DFT results

VPdSi (P4/nmm, No. 129) by DFT-PBEsol -> density of states within about 0.2 eV of the Fermi energy 0.963 states/eV per atom, Drude plasma energy ħω_p averaged over directions 4.043 eV, unscreened plasma energy in the basal plane 4.710 eV, free-carrier plasma energy in the c direction 2.166 eV, bulk resistivity × MFP, directional mean 10.09 10⁻¹⁶ Ω m², basal-plane resistivity scaling figure of merit (ρ0λ) 7.552 10⁻¹⁶ Ω m²
ZrAu2 (I4/mmm, No. 139) by DFT-PBEsol -> density of states within about 0.2 eV of the Fermi energy 0.541 states/eV per atom, mean Fermi speed 2.479 10⁵ m/s, modulus of rigidity (Hill average) 36.28 GPa, polycrystalline Young's modulus (Hill) 101.5 GPa, single-crystal elastic constant C11 179.7 GPa, single-crystal elastic constant C12 176.1 GPa
Ta2RuAg (I4/mmm, No. 139) by BLYP -> density of states within about 0.2 eV of the Fermi energy 0.807 states/eV per atom, mean Fermi speed 4.527 10⁵ m/s
NbRu2 (I4/mmm, No. 139) by r²SCAN+SOC -> density of states within about 0.2 eV of the Fermi energy 0.733 states/eV per atom, mean Fermi speed 4.606 10⁵ m/s
rhombohedral Sb, -2% biaxial strain in the (0001) plane by vdW-DF-cx (remark: doubtful: the k-mesh, or the interpolation on it, may be too coarse) -> density of states within about 0.2 eV of the Fermi energy 0.124 states/eV per atom
NaSn (P4/mmm, No. 123) by DFT (LDA) (remark: doubtful: the k-mesh, or the interpolation on it, may be too coarse) -> density of states within about 0.2 eV of the Fermi energy 0.429 states/eV per atom
AlB2-type YB2 (P6/mmm), -3.6% biaxial strain in the (0001) plane by WC -> density of states within about 0.2 eV of the Fermi energy 0.377 states/eV per atom, mean Fermi speed 5.780 10⁵ m/s, ΔE vs. the undeformed cell 40.12 meV/atom, mean in-plane stress (negative in compression) -15.42 GPa
LuZnSn (F-43m, No. 216), on the lattice of LuAuSn by DFT (LDA) -> density of states within about 0.2 eV of the Fermi energy 0.581 states/eV per atom, mean Fermi speed 6.068 10⁵ m/s
SnSb (I-4m2, No. 119), (100) slab, 11.9 Å film by DFT-r2SCAN -> density of states within about 0.2 eV of the Fermi energy 0.424 states/eV per atom
Mo by LAK -> density of states within about 0.2 eV of the Fermi energy 0.535 states/eV per atom, mean Fermi speed 8.103 10⁵ m/s
Be (P63/mmc, No. 194), at 6 GPa by DFT-PBEsol -> density of states within about 0.2 eV of the Fermi energy 0.057 states/eV per atom, modulus of rigidity (Hill average) 171.8 GPa, polycrystalline Young's modulus (Hill) 368.6 GPa, single-crystal elastic constant C11 354.9 GPa, single-crystal elastic constant C12 44.50 GPa, single-crystal elastic constant C13 17.65 GPa; vs measured: Be (P63/mmc) at ambient pressure: shear modulus 147 GPa; Be (hcp, P63/mmc) at ambient pressure: Young's modulus 290 GPa, C13 14 GPa (single crystal, 298 K); Be (hexagonal, P63/mmc) at ambient pressure: C11 296.4 GPa (single crystal, 225 K), C12 27.7 GPa (single crystal, 150 K)
Ga3SbSe3Te3 (Cm, No. 8) by DFT-PBEsol (remark: doubtful) -> density of states within about 0.2 eV of the Fermi energy 0.061 states/eV per atom
merenskyite (PdTe2), +1.6% biaxial strain in the (0001) plane by DFT-PBE -> density of states within about 0.2 eV of the Fermi energy 0.484 states/eV per atom, mean Fermi speed 6.485 10⁵ m/s, Drude plasma energy ħω_p averaged over directions 5.356 eV, unscreened plasma energy in the basal plane 5.550 eV, free-carrier plasma energy in the c direction 4.945 eV, bulk resistivity × MFP, directional mean 13.66 10⁻¹⁶ Ω m²; vs measured: PdTe2 (P-3m1): plasma energy 4.5 eV (roughly, in the basal plane, at a low temperature, from the optical conductivity's spectral weight, on a single crystal); unstrained PdTe2 (P-3m1): plasma energy 4.5 eV (in the basal plane, 10 K, infrared reflectivity)
Nb2W2CN (P4mm, No. 99) by RPBE -> density of states within about 0.2 eV of the Fermi energy 0.357 states/eV per atom
SnCu (P63/mmc), on the lattice of AlCu by rev-vdW-DF2 -> density of states within about 0.2 eV of the Fermi energy 0.433 states/eV per atom, mean Fermi speed 9.033 10⁵ m/s
Ba (Im-3m, No. 229), at 3 GPa by revTPSS -> density of states within about 0.2 eV of the Fermi energy 1.282 states/eV per atom, mean Fermi speed 4.132 10⁵ m/s
Ti4CN3 (P4/mmm, No. 123) by DFT-PBE -> density of states within about 0.2 eV of the Fermi energy 0.384 states/eV per atom
TiMo2 (I4/mmm, No. 139), on the lattice of WMo2 by DFT-PBE -> density of states within about 0.2 eV of the Fermi energy 0.843 states/eV per atom, mean Fermi speed 4.606 10⁵ m/s
VAl3 (I4/mmm, No. 139), on the lattice of NbAl3 by WC -> density of states within about 0.2 eV of the Fermi energy 0.235 states/eV per atom, mean Fermi speed 2.064 10⁵ m/s
ZrHfC (R3m, No. 160) by DFT-PBE -> density of states within about 0.2 eV of the Fermi energy 0.544 states/eV per atom, mean Fermi speed 3.733 10⁵ m/s
beta-LiAl (Fd-3m), at 20 GPa by DFT-r2SCAN (remark: doubtful) -> density of states within about 0.2 eV of the Fermi energy 0.121 states/eV per atom
fcc Ir (Fm-3m) by WC -> density of states within about 0.2 eV of the Fermi energy 0.896 states/eV per atom, mean Fermi speed 8.021 10⁵ m/s, Drude plasma energy ħω_p averaged over directions 10.72 eV, bulk resistivity × MFP, directional mean 3.699 10⁻¹⁶ Ω m²; vs measured: Ir (Fm-3m): product of resistivity and mean free path 3.8 10⁻¹⁶ Ω m² (film, 295 K, by Fuchs' model, Fuchs-Sondheimer fit of resistivity against thickness)
PdNiGe2 (Pmn21), +2.4% uniaxial strain along [010] by DFT-PBEsol -> density of states within about 0.2 eV of the Fermi energy 0.316 states/eV per atom, axial stress under uniaxial loading (tensile positive) 1.952 GPa
Ir2AlSi2 (P-3m1, No. 164) by DFT-PBE -> density of states within about 0.2 eV of the Fermi energy 0.206 states/eV per atom